* Gd2YS4 [P4/mmm]: DFT-r2SCAN volume 24.1 Å³ per atom
* α-Sr2VO4: r2SCAN+rVV10 density 5.32 g/cm³, energy above competing phases -8 meV/atom, cohesive energy 6.00 eV/atom, states at Fermi level 0.25 per eV per atom
* Li5Cr3O8 [F222]: r2SCAN+U largest atomic moment 2.11 μB, magnetisation 0.61 T, size of the spin polarisation at Fermi level 100 %, lead of parallel spins over the best other order 5 meV per magnetic atom
* marcasite iron disulfide: DFT-PBEsol volume 13.0 Å³ per atom [measured: volume = 13.61 Å³/atom (diffraction)]
* Pt4Se3Cl2 [C2/c], start: r²SCAN: GW (G0W0@r2SCAN) computed band gap 1.42 eV
* SrAc2Te3 [Immm]: r2SCAN+rVV10, from the optical spectrum plasma energy of the free electrons 4.08 eV
* CaSn [Cmcm]: TPSS computed band gap 0.00 eV
* AuAg2In [P-3m1]: DFT-r2SCAN lowest optical phonon at the zone centre (negative if imaginary) 45.79 cm⁻¹, resistivity from phonons at 300 K (in the basal plane) 6.846 μΩ cm, resistivity from phonons at 300 K (along c) 8.646 μΩ cm, electron-phonon coupling constant λ 0.417, electrons' mean free path at 300 K 13.54 nm
* TiRu2Cu [P4/mmm]: DFT-PBEsol volume 13.2 Å³ per atom
* BaSrZr2O6 [P4/mmm]: DFT-r2SCAN density 5.74 g/cm³, energy above competing phases 25 meV/atom, cohesive energy 6.79 eV/atom
* BaSrNH [R3m]: r2SCAN+rVV10 density 4.71 g/cm³, energy above competing phases 23 meV/atom, cohesive energy 3.57 eV/atom
* cubic BaZrO3 [Pm-3m]: DD-RSH-CAM with spin-orbit coupling computed excess of the least direct gap over the band gap by DD-RSH-CAM 0.28 eV
* Mg2Al2Se5 [P21]: r2SCAN+rVV10 computed band gap 3.27 eV
* cubic titanium trialuminide: DFT-r2SCAN volume 15.4 Å³ per atom
* Ag4Br3Cl [Pm-3m]: optB88-vdW volume 24.3 Å³ per atom
* MgAg2In [Fm-3m]: DFT-r2SCAN volume 18.8 Å³ per atom
* CsLuTe2 [P63/mmc]: r2SCAN+rVV10 formation energy -1.58 eV per atom
* Heusler TiRu2Al [Fm-3m], on the lattice of WRu2Al: DFT-r2SCAN resistivity at 300 K 25.3 μΩ cm
* LuAlF6 [P312]: DFT-r2SCAN formation energy -4.08 eV per atom
* AlBN2 [P-4m2], +3% [001]/[100] shear strain: DFT-r2SCAN energy relative to the unstrained cell 4.995 meV/atom, shear stress 6.640 GPa
* LaEuSb [I4/mmm]: r2SCAN+rVV10 largest atomic moment 7.16 μB, magnetisation 1.04 T, size of the spin polarisation at Fermi level 57 %, lead of parallel spins over the best other order 51 meV per magnetic atom
* CdHgS2 [P-4m2]: DFT-HSE06 computed band gap 0.93 eV
* YNiC [P42/mmc]: DFT-r2SCAN mean linear thermal expansion at 300 K in the full quasi-harmonic approximation by r2SCAN 6.3 10⁻⁶/K, share of the other modes' expansion at 300 K that stiffening modes cancel, by r2SCAN 0.0 %
* Rb2MnPdF6 [Fm-3m], element: Pd: r2SCAN+U+V mean U by linear response in r2SCAN 4.67 eV, mean V to the ligands by linear response in r2SCAN 1.47 eV
* Li4P2S6 [P-31m]: DFT-r2SCAN formation energy -1.02 eV per atom
* YbB2Se4 [Cccm], temperature: 300, grain: 50: Boltzmann equation in PET-OMat, on a structure that the potential relaxed and DFT didn't share of the lattice thermal conductivity that is tunnelling between modes at 300 K by the Boltzmann equation in a learned potential 4 %, share of the heat-carrying phonons' scattering that is by four-phonon collisions at 300 K by the Boltzmann equation in a learned potential 4 %, free path beyond which half of the heat is carried at 300 K by the Boltzmann equation in a learned potential 22.3 nm, mean lattice thermal conductivity in grains of 50 nm at 300 K by the Boltzmann equation in a learned potential 1.88 W/(m K)
* TiV2C [I4/mmm], wavelength: 450, thickness: 10: DFT-PBE chroma C* 10, share of sunlight that a flat surface absorbs 47 %, transmittance of daylight through a film 10 nm thick 21 %, width of the hyperbolic range of photon energy 0.00 eV, contrast of the reflectance between polarisations at 450 nm 8 points
* α-SnO [P4/nmm], sheet, 2 layers: PBE+D3(BJ) cleavage energy 0.58 J/m²
* TaMo2CN2 [P-6m2]: PET-MAD-S 1.6 (machine-learned potential) lowest optical phonon at the zone centre (negative if imaginary) 125.0 cm⁻¹
* Ga3AlSb4 [R3m], +1% uniaxial strain along [0001]: RPBE computed band gap 0.00 eV
* CuPt-ordered Ga2PAs, neutral P-on-Ga antisite defect (next to 1 Ga and 3 P), pure-element reservoirs, 28-atom supercell: PET-OMat-S (machine-learned potential) formation energy 1.80 eV
* Zr2RuN [P63/mmc], on the lattice of Zr2RuC: DFT-PBEsol resistivity from phonons at 300 K (in the basal plane) 41.31 μΩ cm, resistivity from phonons at 300 K (along c) 60.94 μΩ cm, electron-phonon coupling constant λ 0.612, electrons' mean free path at 300 K 6.939 nm